Mg2SiO4 [Cmc2_1, no. 36]
functional: r2SCAN
mean atomic volume: 8.7 Å³/atom
experiment: Mg2SiO4 (Pnma): volume = 10.37 Å³/atom (diffraction)

WMo2Ge4Si2 [Fmm2, no. 42]
functional: MACE-MPA-0 (machine-learned potential)
remark: without LO-TO splitting
highest optical phonon frequency at Γ: 359 cm-1

GaAl4Sb5 [Imm2, no. 44], silicon-for-aluminum substitution, 4d position, fractional coordinates 0, 0.4, 0.0, optimal growth conditions for forming this defect
functional: r²SCAN+rVV10 with HSE06 band edges
remark: further charges may be stable
energy of formation for net charge +1 with the electron chemical potential at the VBM: 0.08 eV
energy of formation for net charge 0 with the electron chemical potential at the VBM: 1.47 eV
energy of formation for net charge -1 with the electron chemical potential at the VBM: 2.85 eV

RbPuSnSe3 [P21/m]
functional: r²SCAN+rVV10
VBM-referenced center of mass of the occupied Sn 5s partial DOS: -6.59 eV
per-atom electron population of the occupied Sn(5p) states: 2.0
per-atom electron population of the occupied Se(4p) states: 4.6
VBM-referenced center of mass of the occupied Se 4p partial DOS: -2.73 eV

C7H12N4O5 [P21]
functional: r²SCAN+rVV10
effective mass of electrons: 39.00 m0

Sc4NiPdCu2 [R-3m, no. 166]
functional: r2SCAN
shortest Sc–Ni distance: 2.73 Å
shortest Sc–Cu distance: 2.74 Å
shortest Sc–Pd distance: 2.82 Å

hexagonal Nb2GaC(10-10)/rhombohedral MoB2(10-11) stack
functional: r²SCAN+rVV10
work of separation: 3.26 J m-2
shortest nearest-neighbor distance across the interface: 2.10 Å
work function difference (film minus the substrate): -1.01 eV

3R-MoSe2
functional: r²SCAN+rVV10
mean onsite force constant of the molybdenum atoms: 353 N/m
mean onsite force constant of the selenium atoms: 189 N/m

monoclinic PbTi3O7(100)/monoclinic Sr2B2O5(001) stack
functional: r²SCAN+rVV10
work of separation: 1.31 J m-2
shortest nearest-neighbor distance across the interface: 2.04 Å
interfacial dipole energy: 0.53 eV

Ba2InBi2 [P4/mbm, no. 127]
functional: r²SCAN+rVV10
elastic stiffness C11: 43.1 GPa
elastic stiffness C12: 26.3 GPa
elastic stiffness C13: 22.0 GPa
elastic stiffness C33: 62.7 GPa
elastic stiffness C44: 22.9 GPa
elastic stiffness C66: 9.4 GPa

Co3Ni2 [R-3m, no. 166]
functional: r2SCAN
magnetic polarization J: 1.52 T
spin polarisation P(EF): -70 %
experiment: Ni0.4Co0.6 (alloy, fcc, Fm-3m): saturation magnetisation = 1.4 T

HfZr2PtAu2Al3 [Amm2]
functional: optB88-vdW
mean atomic volume: 18.3 Å³/atom